Computed values

Compound & Symmetry & Case & Theory & Result & experiment \\
\hline
Ta2HfO6F2 & Cmm2 & - & hybrid DFT (HSE06) & computed Eg 4.67 eV & - \\
InI & Cmcm & - & DFT (r2SCAN) & shear modulus μ 9 GPa; elastic modulus 22 GPa & - \\
fluorite cadmium difluoride & - & at a pressure of 8 GPa & DFT-PBEsol & computed minimum direct energy gap 3.480 eV & CdF2 (Fm-3m) at ambient pressure: smallest direct gap = 8.7 eV \\
Nb2Ra5O10 & C2 & - & DFT (r2SCAN) & computed Eg 2.94 eV & - \\
RbSb2 & C2/m & - & r2SCAN+rVV10 & computed Eg 0.52 eV & - \\
Sc2ZrS4 & Cmmm & - & r2SCAN+rVV10 & ρ_calc 3.74 g/cm^3; energy above the convex hull of competing phases 26 meV per atom; energy of cohesion 5.92 eV per atom; total DOS at the Fermi energy 0.44 per eV per atom & - \\
Y2Os3Be & P63/mmc & - & DFT (r2SCAN) & mean atomic volume 17.1 A^3/atom & - \\
KRbSe3 & Cmc21 & - & r2SCAN+rVV10 & lowest optical phonon frequency 48 cm-1; max. Gamma-point phonon frequency (incl. LO/TO splitting) 255 cm-1; total bandwidth of hyperbolic dispersion 67 cm-1 & - \\
VHf2CN2 & P3m1 & - & DFT-PBEsol & E_form -1.37 eV per atom & - \\
SnGaBaH & P3m1 & - & r2SCAN+rVV10 & E_form -0.65 eV per atom & - \\
crystal of GaAs with zinc doping of 10^20.5 per cm³, thermally annealed at 500 °C following 1000 °C growth at anion share 0.8 under hydrogen at 10^−2 bar & - & - & VASP (PBEsol with hybrid band edges) & log₁₀ of the hole density in cm⁻³ 20.32; log₁₀ solid solubility (cm⁻³) 20.49; supersaturation expressed as a chemical potential difference 0.00305 eV & - \\
Ru6Zr2B & Fm-3m & - & DFT (r2SCAN) & ρ_calc 10.28 g/cm^3; energy of cohesion 6.54 eV per atom; total DOS at the Fermi energy 0.98 per eV per atom & - \\
Ga2Ir3La & P6/mmm & - & DFT (r2SCAN) & computed Eg 0.00 eV & - \\
oxonium nitrate & R3 & - & optB86b-vdW & E_form -0.75 eV per atom & - \\
PbCaO2 & C2/c & - & DFT (r2SCAN) & E_form -2.11 eV per atom & - \\
Na7LiS4 & P-43m & - & DFT (LDA) & effective mass of electrons 0.29 m_e & - \\
CoNiSi2 & P21 & (100) surface, 8.8 Å film & DFT-PBEsol & specific surface energy 2.32 J/m² & - \\
hexagonal GST225 & - & -2.4% biaxial strain parallel to (0001) & rVV10 & lattice strain Δd/d0 of the (0001) planes 2.387 % & - \\
CuNa2Sb & Cmcm & - & r2SCAN+rVV10 & mean atomic volume 23.9 A^3/atom & - \\
In3ZnAsSe4 & P1 & - & hybrid DFT (HSE06) & computed minimum direct band gap 1.66 eV & - \\
HfNb2TiO8 & Cmm2 & - & MACE-MPA-0 (machine-learned potential) & frequency of the lowest Γ-point optical mode (negative values denote imaginary frequencies) 74.45 cm-1 & - \\
Rh6ScP4 & P-6 & - & DFT (r2SCAN) & ρ_calc 8.48 g/cm^3; energy above the convex hull of competing phases 46 meV per atom; energy of cohesion 5.52 eV per atom; total DOS at the Fermi energy 0.39 per eV per atom & - \\
Li3Cd & Fm-3m & - & DFT-PBEsol & mean atomic volume 17.8 A^3/atom & - \\
HgMgSe2 & I-42d & - & r2SCAN+rVV10 & effective mass of electrons 0.15 m_e & - \\